DFT results

Task: estimate the r2SCAN+rVV10 result for amorphous Si64Sr29Al7 oxide (remark: a learned potential made the glass).
Answer: Cahill–Pohl κ_min at 300 K 0.91 W/m·K, Cahill–Pohl κ_min in the high-temperature limit 1.0 W/m·K, compressional wave velocity 5.10 km/s and transverse sound speed c_T 2.87 km/s

Task: estimate the r2SCAN+U result for NaFe2O3 (P21/m).
Answer: magnetization M 0.17 μB per atom

Q: What does r2SCAN+U give for Ni₃HfO₅ (nickel hafnium oxide) (No. 63)?
A: The magnetization M is 0.00 μB per atom.

Q: What does HSE06+D3(BJ) give for C₄F₁₂P₂ (No. 2) (at 1.5 GPa)?
A: The frequency of the lowest Γ-point optical mode (negative values denote imaginary frequencies) is 26.39 cm-1.

Q: What does r2SCAN meta-GGA give for La2FeIn8 (P4/mmm)?
A: The elastic constant C11 is 102 GPa, the elastic constant C12 is 29.8 GPa, the elastic constant C13 is 37.9 GPa, the elastic constant C33 is 106 GPa, the elastic constant C44 is 31.2 GPa and the elastic constant C66 is 36.4 GPa.

Task: estimate the r2SCAN+rVV10 result for Mg2GeS4 (Pnma).
Answer: lattice thermal conductivity along the a axis at 300 K from the Boltzmann transport equation with r2SCAN 3.41 W/m·K, b-axis κ_l at T = 300 K obtained by solving the BTE with the r²SCAN functional 4.74 W/m·K, κ_L along c at 300 K (r2SCAN-BTE) 6.27 W/m·K, Λ_50 at 300 K (phonon BTE, r2SCAN) 48.8 nm, Tr(κ_L)/3 of the isotopically pure material at 300 K (BTE, r2SCAN functional) 4.90 W/m·K and four-phonon (4ph) share of scattering among the phonons responsible for heat transport at 300 K from the Peierls–Boltzmann equation in r2SCAN 4.9 %

Task: estimate the r2SCAN meta-GGA result for intermetallic Fe₂Pt₃Ag (No. 123).
Answer: elastic constant C11 291 GPa, elastic constant C12 111 GPa, elastic constant C13 166 GPa, elastic constant C33 251 GPa, elastic constant C44 76.5 GPa and elastic constant C66 40.3 GPa

Q: What does r2SCAN meta-GGA give for zinc-blende aluminum phosphide?
A: The dE_g/dT at 300 K is -0.34 meV/K, the band gap ZPR is -93 meV, the band gap renormalization at 300 K is -157 meV, the temperature-induced bandgap shift from 0 K to 300 K is -64 meV and the mean optical dielectric constant is 7.30.
In the lab, it shows an electronic permittivity of 7.54.

Q: What does r2SCAN+rVV10 with HSE06 band edges give for Fm-3m Au(111) on Fd-3m ZnGa2O4(111), fit 2 (remark: this method failed a lab check: a barrier's change between two metals on one substrate)?
A: The φ_Bn is 1.98 eV and the φ_Bp is 2.44 eV.

Q: What does r2SCAN meta-GGA give for LaIn₂Ge₂ (lanthanum indium germanide) (No. 164)?
A: The volume per atom is 26.1 A^3/atom.

Q: What does HSE06 hybrid DFT give for Cu₆TaO₈ (copper tantalum oxide) (No. 97)?
A: The max abs(m) in Cu atomic spheres is 0.63 μB.

Task: estimate the GGA-PBEsol result for Al₄NAs₂Sb (No. 160).
Answer: ΔH_f -0.24 eV/atom

Task: estimate the HSE06 hybrid DFT result for Os₃GaAlGe₃ (osmium gallium aluminum germanide) (No. 81).
Answer: theoretical smallest direct gap 1.28 eV

Q: What does r2SCAN+rVV10 give for ZnGaSnSb₃ (zinc gallium tin antimonide) (No. 44)?
A: The elastic shear modulus is 28 GPa and the Young's modulus is 71 GPa.

Task: estimate the r2SCAN and r2SCAN+rVV10 result for Rb₃Sb₂Br₉ (No. 164) (remark: has imaginary modes).
Answer: high-frequency dielectric constant 4.26, RI 2.06, linear birefringence 0.014, below-bandgap Fresnel reflectance 0.121, optical polarizability 61.9 Å³ per formula unit and ω_LO,max 212 cm-1

Task: estimate the r2SCAN meta-GGA result for a random alloy of ZnSi₀.₇₅Ge₀.₂₅N₂ (No. 33).
Answer: volume per atom 10.5 A^3/atom

Q: What does HSE06 hybrid DFT give for RbLiWO4 (I-4)?
A: The theoretical smallest direct gap is 6.535 eV.

Q: What does r2SCAN+SOC give for holes in beta-lutetium pyrosilicate?
A: The Seebeck coefficient S at T = 600 K and doping concentration 1e+18 cm⁻³ is 825 μV K⁻¹, the Seebeck coefficient S at T = 600 K and doping concentration 1e+19 cm⁻³ is 626 μV K⁻¹, the Seebeck coefficient S at T = 600 K and doping concentration 1e+20 cm⁻³ is 429 μV K⁻¹ and the Seebeck coefficient S at T = 600 K and doping concentration 1e+21 cm⁻³ is 236 μV K⁻¹.

Task: estimate the r2SCAN+U result for Na₅Ce₃O₈ (sodium cerium oxide) (No. 166).
Answer: ΔH_f -2.76 eV/atom

Task: estimate the r2SCAN+U result for Mg₃WO₆ (magnesium tungsten oxide) (No. 7).
Answer: ΔH_f -2.67 eV/atom

Task: estimate the r2SCAN meta-GGA result for the a-Mg₀.₆Ti₀.₄O₁.₄/Si interface (remark: a learned potential made the glass; this method failed its lab check).
Answer: insulator density 3.265 g cm⁻³ and ε_∞ of the gate dielectric 3.624

Task: estimate the HSE06 hybrid DFT result for CaMgSe2 (R3m) (remark: doubtful: it includes the strain energy of another functional's geometry).
Answer: ΔH_f -1.71 eV/atom

Q: What does SCAN give for wurtzite-derived zinc silicon nitride?
A: The ΔH_f is -0.96 eV/atom.

Task: estimate the r2SCAN meta-GGA result for YWO₄ (yttrium tungsten oxide) (No. 65).
Answer: ΔH_f -2.85 eV/atom